DFT results

Task: estimate the DFT-r2SCAN result for K3Ta3O6(BO3)2 (P-62m).
Answer: effective e_33 along the optimum direction 0.36 C/m2, maximum longitudinal piezoelectric strain constant 1.7 pC/N, highest shear-mode piezoelectric charge coefficient 3.5 pC/N, absolute value of the hydrostatic piezoelectric modulus d_h 0.0 pC/N, longitudinal g_max 9.6 mV m/N and highest thickness coupling coefficient k_t² 0.2 %

Task: estimate the DFT-HSE06 result for C10H16N6O4S (No. 2).
Answer: calculated smallest direct band-gap energy E_g,dir 4.98 eV and calculated band gap including spin-orbit coupling 4.97 eV

Task: estimate the DFT-r2SCAN result for CuIn2 (No. 15).
Answer: copper 3d density of states at the Fermi energy per eV per copper atom 0.082, indium 5s density of states at the Fermi energy per eV per indium atom 0.098 and indium 5p density of states at the Fermi energy per eV per indium atom 0.33

Task: estimate the HSE03+SOC result for the (11-20) surface of BaMgAgGa (R3m) (4.7 Å film).
Answer: work function Φ 3.04 eV

Task: estimate the DFT-r2SCAN result for MgZn2Ga7 (No. 65).
Answer: resistivity–mean free path product along the worst axis 18.2 ×10⁻¹⁶ Ω m²

Task: estimate the the RPA on formation and cohesion (on r²SCAN's orbitals) result for CaLaGa3 (No. 63).
Answer: compound formation energy from RPA total energies -0.65 eV/atom

Task: estimate the r²SCAN with HSE06 band edges result for magnesium at the sodium position in beta-sodium tetrahydridoborate (No. 137) (remark: further charges may be stable).
Answer: (+/-) CTL above the VBM 6.14 eV and (+/-) CTL below the CBM 1.48 eV

Q: What does DFT-r2SCAN give for 9R-barium metasilicate?
A: The effective longitudinal optical phonon frequency is 70 meV.

Task: estimate the DFT-r2SCAN result for CaCoGa4 (Pmma).
Answer: principal component of the electric field gradient at the calcium site 1.80 ×10²¹ V/m², asymmetry parameter η of the Ca EFG tensor 0.97, magnitude of the Ca quadrupole coupling constant 1.77 MHz and max. NQR freq. (Ca) 0.341 MHz

Task: estimate the DFT-HSE06 result for CsFeGaF6 (No. 5).
Answer: calculated electronic band gap 3.61 eV

Task: estimate the r²SCAN+U result for LiTiO2 (No. 70).
Answer: electron effective mass 0.77 m₀

Q: What does DFT-r2SCAN give for SrHfO3 (R-3) (at 300 K)?
A: The median mean free path of heat-carrying phonons is 75 nm, the median velocity of the phonons responsible for heat conduction is 2.8 km/s and the median relaxation time of heat-carrying phonons is 21 ps.

Task: estimate the MACE-MPA-0+D3(BJ) (machine-learned potential) result for CuAgHgSiSe2Te2 (No. 39).
Answer: atomic volume 26.5 Å³/atom

Task: estimate the r²SCAN+rVV10 result for amorphous Ge25As10Se65 (remark: a learned potential made the glass; this method failed its lab check; its conductivities tend to be low).
Answer: κ_AF at 600 K 0.147 W/m·K

Q: What does MACE-MPA-0 (machine-learned potential) give for ordered ZnI0.5Br1.5 (No. 115)?
A: The min. optical phonon freq. at Γ (imag. as negative) is -108.3 cm⁻¹.

Q: What does DFT-r2SCAN give for Sc4MgC2Sb (P-6m2)?
A: The interband ε_2 at 3 eV is 7.6 and the interband ε_2 at 5 eV is 6.2.

Task: estimate the r²SCAN+rVV10 result for Y2PoS2 (No. 164).
Answer: Y–S nearest-neighbor distance 2.69 Å and Y–Po nearest-neighbor distance 3.35 Å

Experimentally, SiC (3C (zinc blende), F-43m) has a highest zone-centre phonon of 797.5 cm⁻¹ (292 K, FTIR reflectance).
Task: estimate the DFT-r2SCAN result for 27H-SiC (P3m1) (remark: without LO-TO splitting).
Answer: highest phonon wavenumber at q = 0 (without LO–TO splitting) 971 cm⁻¹

Task: estimate the r²SCAN+rVV10 result for DyGaSb2 (No. 20).
Answer: ρ 7.88 g/cm³, energy relative to the most stable decomposition products 82 meV/atom and DOS at E_F 0.19 per eV per atom

Task: estimate the WC result for Al8P5As3 (Pm).
Answer: calculated direct band gap 1.345 eV

Task: estimate the DFT-r2SCAN result for NaNi4P3 (No. 123).
Answer: volume-normalised absorption cross-section of a small spherical particle in water over 400–700 nm 24 μm²/μm³ and volume-normalised absorption cross-section of a small spherical particle in water over 700–1350 nm 6.3 μm²/μm³

Q: What does optB86b-vdW give for Bi2SnSb2Se4 (No. 164)?
A: The ρ is 6.96 g/cm³, the energy relative to the most stable decomposition products is 4 meV/atom and the DOS at E_F is 0.03 per eV per atom.

Q: What does DFT-r2SCAN give for Ti3CoPd2Ge3 (No. 38) (-0.5% (001) biaxial strain)?
A: The maximum first-shell bond length around titanium is 3.400 Å and the (001) out-of-plane strain is 0.495 %.

Q: What does DFT-r2SCAN give for Pb8Cd(BO3)6 (No. 148)?
A: The Pb 6s orbital occupancy per atom is 1.8, the centre of gravity of the occupied Pb 6s states with respect to the top of the valence band is -5.45 eV, the Pb 6p orbital occupancy per atom is 1.0, the centre of gravity of the occupied Pb 6p states with respect to the top of the valence band is -2.89 eV, the Cd 4d orbital occupancy per atom is 9.9 and the centre of gravity of the occupied Cd 4d states with respect to the top of the valence band is -6.15 eV.